- CaMgPtSn (Amm2): r2SCAN (remark: metallic, and in good metals electrons carry most of the heat) bulk modulus divided by modulus of rigidity 1.92, longitudinal sound velocity 4.03 km s⁻¹, vt 2.23 km s⁻¹, Debye-averaged speed of sound 2.49 km s⁻¹, Debye temperature 263 K, κ_min 0.60 W m⁻¹ K⁻¹
- pentatitanium trisilicide (P63/mcm): optB88-vdW compression modulus 139 GPa; vs observed: bulk modulus 140 GPa (single crystal, Hill average of elastic constants measured by resonance)